Calculated properties

[DFT (r2SCAN)] tetragonal Mg₂NbPt₉ (P4/mmm): mean net atomic charge of Mg from Bader analysis = 1.66 e, mean net atomic charge of Nb from Bader analysis = 1.74 e, mean net atomic charge of Pt from Bader analysis = -0.56 e
[r²SCAN+rVV10] C14H32Gd2O28 (P-1): average on-site plus induced spin moment μ_s per Gd = 7 μ_B
[DFT (r2SCAN)] rhombohedral CoAu₇Bi₆Sb₁₀ (R-3), (01-12) face, no spin: surface energy σ = 0.4 J m-2
[r²SCAN+rVV10] rhombohedral Rb₂YInI₆ (R3): elastic tensor component C15 = 0.0 GPa
[HSE06+D3] tetragonal ordered In₀.₅Al₀.₅Sb (I-42d): theoretical direct gap E_g^dir = 1.60 eV, calculated density = 5.23 g/cm3, decomposition energy (negative if stable) = -1 meV atom⁻¹
[DFT (r2SCAN)] BiInO4 (P2/c), at 300 K: 100 × F_cubic/F_harmonic at classical thermal displacements = 15, four-phonon share of heat-carrying phonon scattering in per cent = 4, percentage contribution of tunneling to thermal conductivity = 2
[HSE06 with spin–orbit coupling] orthorhombic SrYCuTe₂S (Cmcm), holes: Seebeck coefficient at 600 K and a carrier concentration of 1e+18 cm⁻³ = 546 μV K⁻¹, Seebeck coefficient at 600 K and a carrier concentration of 1e+19 cm⁻³ = 352 μV K⁻¹, Seebeck coefficient at 600 K and a carrier concentration of 1e+20 cm⁻³ = 181 μV K⁻¹, Seebeck coefficient at 600 K and a carrier concentration of 1e+21 cm⁻³ = 47 μV K⁻¹
[DFT (r2SCAN)] Zr2PbC (P63/mmc): magnetization M = 0.0 μB/atom
[DFT (r2SCAN)] tetragonal Ba₂Au₇Sn (P-4m2): reflectivity at 450 nm = 45 %, reflectivity at 550 nm = 58 %, reflectivity at 633 nm = 59 %, reflectivity at 650 nm = 60 %
[r²SCAN+rVV10] tetragonal CaPt₃Ge (P4mm): modulus of rigidity = 55 GPa, Young's modulus (Y) = 148 GPa
[hybrid DFT (HSE06)] sapphire (alumina), gallium incorporated on the aluminum sublattice complexed with the oxygen self-interstitial (remark: the host may rearrange around Ga_Al–O_i(+2); shallow levels aren't counted): highest stable charge state q_max = 2 e
[TM] cubic ScSb (scandium antimonide) (P2₁3): ΔH_f = -0.9 eV per atom [lab value: ScSb (Fm-3m): formation enthalpy -224 kJ/mol (298 K, direct synthesis calorimetry)]
[DFT (r2SCAN)] Ga3AlN4 (P-43m), (110) surface, ending in Ga2N2 over GaAlN2 and, on the other side, ending in GaAlN2 over Ga2N2: mean specific surface energy = 2.15 J m-2, E − E_VBM of occupied surface states = 0.23 eV, energy separation of unfilled surface states below the conduction-band bottom = 0.18 eV, average isotropic surface stress (positive = tensile) = -0.7 N/m
[DFT-PBEsol] 9R-barium metasilicate, +2.4% biaxial strain in the (11-20) plane, other dimensions held: theoretical lowest direct band-gap energy E_dir = 3.372 eV
[r²SCAN with HSE06's shift] amorphous As40Se60 (remark: a learned potential made the glass): index of refraction at 1550 nm = 2.830
[r²SCAN+rVV10 with HSE06 band edges] trigonal MoSeS (molybdenum sulfide selenide) (P-3m1), fluorine incorporated on the sulfur sublattice, in the growth that favours it most: defect formation energy E^f for a mid-gap Fermi level = 1.43 eV